Calculated properties

calcium zinc plutonium nitride (Ca₃ZnPu₂N₆) in C2/m
functional: DFT-r2SCAN
electron m* (∥ a): 4.1 m_e
electron effective mass along [010]: 7.7 m_e

Cd₃MgSe₂Te₂ in P3m1, V_Mg× defect (next to 3 Se and 1 Te), supercell of 48 atoms
functional: r2SCAN+D3(BJ)-ATM
remark: doubtful: the moment doesn't fit the electron count, so bands are partly filled on this k-mesh
M_tot per cell: 1.116 μB
max. atomic spin moment m_s: 0.166 μB

Sc3O2N in Immm
functional: DFT-r2SCAN
Im ε_inter at ħω = 3 eV: 0.79
Im ε_inter at ħω = 5 eV: 2.1

P-43m Cu3TaS4(100) on Fm-3m Cs2PbCl6(100)
functional: r2SCAN+rVV10
d_min (film–substrate): 2.17 Å

calcium zinc platinum germanide (CaZnPtGe₂) in I-4m2, (100) face, film 4.2 angstroms in thickness
functional: PET-OMat-S (machine-learned potential)
surface formation energy: 0.69 J/m2

vanadium tungsten chloride (V₂W₂Cl₉) in P1
functional: DFT-r2SCAN
mass density: 3.86 g cm⁻³
cohesive energy of the solid: 4.02 eV per atom

NbSiSb(100) surface in P4/nmm, terminated by half a plane of NbSiSb over NbSiSb
functional: DFT-r2SCAN
outward relaxation of surface Nb atoms relative to the slab center: -0.20 Å
outward relaxation of surface Si atoms relative to the slab center: -0.22 Å
outward relaxation of surface Sb atoms relative to the slab center: 0.08 Å

Tm2ZnS4 in Pnma
functional: PBE0
cell length a: 13.325 Å
unit-cell parameter b: 7.759 Å
cell parameter along the c axis: 6.272 Å
lab value: a = 13.308, b = 7.769, c = 6.285 Å (diffraction, on the paper's own axes)

PbZrO3 in P4mm, electrons
functional: r2SCAN+SOC
maximum power factor per unit relaxation time (PF/τ) at 300 K: 2.5 ×10¹⁰ W/(m K² s)
maximum power factor per unit relaxation time (PF/τ) at 600 K: 6.9 ×10¹⁰ W/(m K² s)
maximum power factor per unit relaxation time (PF/τ) at 900 K: 12 ×10¹⁰ W/(m K² s)

MoBa₂O₃F₄ in Cc, temperature: 300 K
functional: DFT-r2SCAN
frequency below which phonons contribute 50% of κ_L: 42 cm⁻¹
frequency below which phonons contribute 90% of κ_L: 674 cm⁻¹

VW₃S₆Se₂ in P3m1, under an applied pressure of 4 GPa
functional: r2SCAN+D3(BJ)
change in cell volume: -6.377 %

F-43m BeS(100) on Pnma BiF₃(010)
functional: r2SCAN+rVV10
ideal work of separation (W_sep): 1.36 J/m2
d_min (film–substrate): 1.60 Å
interface dipole: 1.76 eV

intermetallic MnNiCu₂ in P4/mmm
functional: DFT-r2SCAN
abs. cross section per particle volume (small sphere in water, 400–700 nm): 16 μm²/μm³
abs. cross section per particle volume (small sphere in water, 700–1350 nm): 4.2 μm²/μm³

intermetallic Hf₂ZnGa in P4/mmm
functional: DFT-r2SCAN
L*: 76
a*: 0.00
b*: 3
C*_ab: 3

TlAs₃O₈ in P-3
functional: DFT-HSE06
electronic part of the relative permittivity (ε_el): 3.11
wavenumber of the lowest optical phonon at the Γ point: 7 cm⁻¹
highest optical phonon frequency for q → 0 including the nonanalytic term: 987 cm⁻¹

intermetallic La₃AuGa₂ in P4/mmm
functional: DFT-PBEsol
ΔE_f: -0.61 eV per atom

lutetium hafnium sulfide (Lu₂HfS₅) in C2/m
functional: DFT-HSE06
calculated smallest direct band-gap energy E_g,dir: 2.63 eV

Ba₄As₂S in I-42d, electron transport
functional: r2SCAN+SOC
Seebeck coefficient α for a doping density of 1e+18/cm³ at 600 K: -595 μV K⁻¹
Seebeck coefficient α for a doping density of 1e+19/cm³ at 600 K: -398 μV K⁻¹
Seebeck coefficient α for a doping density of 1e+20/cm³ at 600 K: -209 μV K⁻¹
Seebeck coefficient α for a doping density of 1e+21/cm³ at 600 K: -67 μV K⁻¹

rubidium silver molybdenum oxide (RbAgMoO₄) in P2₁/m
functional: DFT-r2SCAN
electron density-of-states effective mass: 4.7 m_e
N_c at 300 K: 2.5e+20 per cm³
energy offset of the second conduction band from the first: 0.34 eV
effective mass of holes: 8.7 m_e
hole DOS effective mass: 16 m_e
effective density of states in the valence band at 300 K: 1.5e+21 per cm³

C in Fd-3m
functional: DFT-r2SCAN
α_V/3 at 200 K: 0.3 ppm/°C
α_V/3 at 300 K: 1.1 ppm/°C
α_V/3 at 400 K: 1.9 ppm/°C
α_V/3 at 500 K: 2.7 ppm/°C
α_V/3 at 700 K: 3.6 ppm/°C
α_V/3 at 1000 K: 4.3 ppm/°C
lab value: linear thermal expansion coefficient = 1 10⁻⁶/K (293 K, selected literature value)

intermetallic Ti₈Pt₇Al₁₅ in Imm2
functional: DFT-r2SCAN
magnetic moment per atom: 0.03 μB/atom

KCr5O8 in C2/m
functional: r2SCAN+U shifted to the HSE06 gap
direct optical absorption onset E_onset at 1 μm⁻¹: 4.53 eV
calculated absorption threshold measured from the band-gap energy: 0.25 eV
direct optical absorption onset E_onset at 10 μm⁻¹: 4.84 eV
direct absorption coefficient at 589 nm: 0.00 per μm
photovoltaic efficiency limit of a 0.5 μm film from direct optical transitions: 0.0 %

lithium lanthanum rhodium boride (Li₂La₂Rh₄B) in I4/mmm
functional: DFT-r2SCAN
ΔE_f: -0.61 eV per atom

Ti₃C₂Cl₂/single-layer ZrSe₃ contact
functional: r2SCAN+rVV10
unrelaxed work of separation W_sep: 0.276 J/m2
vertical distance between the monolayer and the surface: 3.36 Å
contact work function: 4.56 eV
vacuum level shift on adding the 2D layer: 0.342 eV

SI₂O₆ (iodosyl sulfate) in C2/c, Cuᵢ defect
functional: r2SCAN+rVV10 with HSE06 band edges
remark: further charges may be stable
zero-phonon energy for hole capture at a centre of charge +1: 1.57 eV
E_rel (h⁺ capture at q = +1): 0.67 eV
average phonon energy for hole capture in charge state +1: 46 meV
lower bound on the Huang–Rhys factor S for hole capture in charge state +1: 14.6
classical hole capture barrier from the configuration coordinate diagram (initial charge +1): 0.31 eV
vertical emission energy for radiative hole capture by the +1 state: 0.90 eV

intermetallic LiMgCuAl(100) surface in F-43m
functional: DFT-PBEsol
surface formation energy: 1.22 J/m2

intermetallic MgTiIrIn in F-43m
functional: DFT-r2SCAN
calculated band-gap energy: 0.99 eV

magnesium scandium titanium sulfide (Mg₂ScTi₃S₈) in R-3m
functional: DFT-r2SCAN
orbital-resolved DOS at E_F for Sc 3d (eV⁻¹ per Sc atom): 0.10
orbital-resolved DOS at E_F for Ti 3d (eV⁻¹ per Ti atom): 0.70
orbital-resolved DOS at E_F for S 3p (eV⁻¹ per S atom): 0.026

ordered ScZn₀.₇₅Mg₀.₂₅ in R-3m
functional: BLYP
DOS near E_F (about ±0.2 eV): 1.055 states/eV per atom

indium aluminum gallium nitride (InAlGaN₃) in Pmn2₁
functional: PET-MAD-S 1.6+D3(BJ) (machine-learned potential)
mean atomic volume: 12.2 Å³/atom

a-Si₃₅.₂O₅₃.₈N₁₁
functional: r2SCAN+rVV10
remark: a learned potential made the glass; the cells have voids
ρ: 2.41 g cm⁻³

CeI₄O₁₂ in P4₂/n
functional: r2SCAN+rVV10
remark: without LO-TO splitting
highest optical phonon frequency at Γ: 827 cm⁻¹